First-principles data

At the r²SCAN+rVV10 level, a-Si0.29B0.27Al0.25Ge0.19O1.74 (remark: a learned potential made the glass) shows an electronic dielectric constant of 2.42 and a static dielectric constant of 5.26. At the DFT (r2SCAN) level, monoclinic Y3Au4Ga2 (C2/m) shows an elastic constant (C44) of 44.7 GPa, an elastic constant (C55) of 47.6 GPa, an elastic constant (C66) of 41.4 GPa, an elastic constant (C15) of -16.9 GPa, an elastic constant (C25) of -20.2 GPa and an elastic constant (C35) of -18.8 GPa. According to r²SCAN+U, double perovskite Ba2NiMoO6 (at 300 K) has a cubic forces at classical thermal displacements percent of harmonic of 15, a four phonon percent of heat carrying phonons scattering of 7 and a tunnelling percent of conductivity of 5. According to DFT (r2SCAN), alpha-gadolinium metaborate (at 300 K) has a lattice thermal conductivity (a) of 5.3 W/(m K), a lattice thermal conductivity (b) of 2.1 W/(m K) and a lattice thermal conductivity (c) of 2.7 W/(m K). According to DFT-PBEsol, B2 MgY has a density of states within about 0.2 eV of the Fermi level of 1.273 states/eV per atom, a mean Fermi velocity of 2.983 10⁵ m/s, a shear modulus (Hill average) of 20.99 GPa, a Young's modulus (Hill average) of 54.22 GPa, an elastic constant C11 of 53.61 GPa and an elastic constant C12 of 38.30 GPa. Measurements on it find a shear modulus of 26.8 GPa (Voigt average from measured stiffnesses), a C11 of 53.3 GPa and a C12 of 36.4 GPa. According to DFT-PBEsol, tetragonal FePt4Mn4 (I4/mmm) (remark: doubtful) has a volume of 12.7 Å³/atom. At the DFT (r2SCAN) level, orthorhombic Zr3PdPt2ZnGa2 (Amm2) shows a volume of 17.4 Å³/atom. At the BEEF-vdW level, tetragonal CuIn2AsSe2 (I-4m2) (+3% biaxial strain in the (001) plane) (remark: without LO-TO splitting) shows a top optical phonon of 201 cm-1. According to r²SCAN+U, tetragonal LiTl2MnF6 (I4/mmm) has an other spins edge below the valence band top of 0.15 eV and an other spins edge above the conduction band bottom of 2.09 eV. According to r²SCAN+rVV10, monoclinic CsAuBr4 (P2_1/c) has an energy above hull of 0.0 meV/atom, a cohesive energy of 2.64 eV/atom, a density of 5.12 g/cm³ and a formation energy with spin-orbit coupling of -0.884 eV/atom. At the r²SCAN+rVV10 level, monoclinic Y5S6 (C2/m) shows a least plasma energy over polarisations of 3.99 eV, a ratio of the second-greatest to the greatest of the three principal plasma energies of 0.88, a share of sunlight that a flat surface absorbs of 47 %, a transmittance of daylight through a film 10 nm thick of 89 %, a plasmonic quality −ε1/ε2 at 633 nm of 1.23 and a reflectance at 633 nm of 53 %. At the r²SCAN+rVV10 level, monoclinic AgBiGe2Se6 (C2/c) shows an energy above hull of 61 meV/atom, a cohesive energy of 3.26 eV/atom, a density of 5.85 g/cm³ and a formation energy with spin-orbit coupling of -0.226 eV/atom. According to PET-OMat-S (machine-learned potential), tetragonal dizirconium silicide (Zr2Si) (I4/mcm) (+1.6% biaxial strain in the (001) plane, other dimensions held) has a lowest optical phonon at the zone centre (negative if imaginary) of 134.8 cm⁻¹. According to r²SCAN with the gap of HSE06, with independent particles, rhombohedral Sc2PtAuSiSb (R3m) has a film's extinction coefficient k at 365 nm of 2.76 and a film's refractive index n at 365 nm of 3.21. According to DFT (r2SCAN), cubic MoMn5 (F-43m) has a largest spin moment within a sphere of 3.71 μB. At the r²SCAN shifted to the HSE06 gap level, rhombohedral Zn3FeCr8S16 (R3m) shows a refractive index at long wavelengths of 2.72, an electronic permittivity of 7.40, a refractive index at 589 nm of 3.27, a birefringence at long wavelengths of 0.055, a birefringence at 589 nm of 0.460 and an onset of direct absorption at 1 per μm of 2.05 eV. According to AM05, hexagonal Au3Pd (P6_3/mmc) has a volume of 16.3 Å³/atom. According to DFT (r2SCAN), tetragonal LaB2C2 (I4/mcm) has a plasma frequency of 4.56 eV, a rms Fermi velocity of 7.42 ×10⁵ m/s, a resistivity times mean free path of 18.5 ×10⁻¹⁶ Ω m², a lowest plasma frequency of 3.86 eV, a highest plasma frequency of 4.87 eV and a resistivity times mean free path along best axis of 16.7 ×10⁻¹⁶ Ω m². At the DFT (r2SCAN) level, orthorhombic La2Rh2Ir3B4 (Fmmm) shows a bulk modulus of 208 GPa. According to DFT (r2SCAN), ZrNi3Zn9 (C2/m) has a mean Bader charge (Zr) of 1.56 e, a mean Bader charge (Ni) of -0.44 e and a mean Bader charge (Zn) of -0.03 e. According to r²SCAN+rVV10 shifted to the HSE06 gap, monoclinic lutetium thiophosphate (LuPS4) (P2_1/c) has a refractive index at 589 nm (nearly perpendicular to the bc plane) of 2.32, a refractive index at 589 nm (along b) of 2.40 and a refractive index at 589 nm (at 5° from c) of 2.49. According to r²SCAN+rVV10, monoclinic Cs2KPaS4 (P2/m) has an energy above hull of 0.0 meV/atom, a cohesive energy of 4.41 eV/atom, a density of 4.32 g/cm³ and a formation energy with spin-orbit coupling of -1.716 eV/atom. According to hybrid DFT (HSE06), tetragonal strontium magnesium tungstate has a calculated least direct gap of 4.50 eV and a calculated band gap with spin-orbit coupling of 4.47 eV. Experiment gives it an optical gap of 3.6 eV (at room temperature, from the onset of optical absorption). At the DFT (r2SCAN) level, monoclinic Na2TiO3 (C2/c) (at 300 K) shows a median speed (heat carriers along the best direction) of 3.0 km/s and a median lifetime (heat carriers along the best direction) of 6.8 ps.